monoclinic C6H4N2O in #14, at 2 GPa by HSE06+D3 -> volume 9 Å³ per atom [observed: C6H4N2O (P21/c) at ambient pressure: volume = 10.66 Å³/atom (295 K, diffraction)]
orthorhombic CdAu2SiS2Se2 in #42 by MACE-MPA-0 (machine-learned potential) -> volume 24 Å³ per atom
tetragonal ReTa2 in #139 by r²SCAN -> volume 17 Å³ per atom
trigonal AgScSe2 in #164, +2.25% biaxial strain in the (10-10) plane by PET-OMat-S (machine-learned potential) -> volume 23 Å³ per atom
tetragonal Cr5Ge3 in #140 by revPBE+D3 -> volume 12 Å³ per atom
cubic HgPdPr4 in #216 by r2SCAN+rVV10 -> volume 29 Å³ per atom
tetragonal In8AuAg3 in #89 by HSE06 -> volume 23 Å³ per atom
tetragonal ZnAg3Y4 in #123, -1% biaxial strain in the (001) plane by PET-MAD-S 1.6 (machine-learned potential) -> volume 23 Å³ per atom
monoclinic Sn2InCuSiN4 in #7 by r2SCAN+rVV10 -> volume 15 Å³ per atom
monoclinic WCuO3 in #12 by r²SCAN -> volume 13 Å³ per atom
La2CuGe3 in P-6m2 by r²SCAN -> volume 23 Å³ per atom
orthorhombic Al2InSbAs2 in #71 by LDA -> volume 21 Å³ per atom
monoclinic IrO5P in #15 by r²SCAN -> volume 12 Å³ per atom
tetragonal Ru2La2Na3CsO12 in #115 by r²SCAN -> volume 15 Å³ per atom
monoclinic FeAgLaCaO6 in #7 by r2SCAN+U -> volume 13 Å³ per atom
monoclinic Sn4IrNi2 in #12 by r²SCAN -> volume 19 Å³ per atom